Simulation summary

DFT (r2SCAN) predicts that orthorhombic TiSb [Cmcm, orthorhombic] has a heat of formation of -0.54 eV atom⁻¹. When TiSb (P63/mmc) is measured, the formation enthalpy is -127 kJ/mol, or -0.656 eV per atom (at 298 K, by direct synthesis calorimetry).

r2SCAN+rVV10 gives monoclinic Rb₂Li₂NpSe₄ [C2/m, monoclinic] a heat of formation of -1.57 eV atom⁻¹.

MS0 predicts that Hf2Ir2Co2InPb [P-4m2] has a heat of formation of -0.52 eV atom⁻¹.

DFT (r2SCAN) gives hexagonal Ti₂Ni₃Be [P6₃/mmc, hexagonal] a heat of formation of -0.41 eV atom⁻¹.

DFT (r2SCAN) gives monoclinic Ba₃LaO₄ [C2/m, monoclinic] a heat of formation of -2.86 eV atom⁻¹.

r2SCAN+rVV10 gives trigonal TaPd₂P₂ [P-3m1, trigonal] a heat of formation of -0.50 eV atom⁻¹.

PET-OMAD-S (machine-learned potential) predicts that CsTlCu2Cl4 [I222] has a heat of formation of -0.96 eV atom⁻¹.

DFT (r2SCAN) gives LaScO2S [P4mm] a heat of formation of -3.42 eV atom⁻¹.

WC predicts that tetragonal Li₄Zn₃ [I4/mmm, tetragonal] has a heat of formation of -0.10 eV atom⁻¹.

PET-OMAD-S (machine-learned potential) predicts that Sr2BaPbTe4 [P2/m] has a heat of formation of -1.37 eV atom⁻¹.

DFT (r2SCAN) predicts that tetragonal La₂Sn₂O₅Se₂ [I4/mmm, tetragonal] has a heat of formation of -2.29 eV atom⁻¹.

DFT (r2SCAN) gives Na4LiCl5 [C2/m] a heat of formation of -2.08 eV atom⁻¹.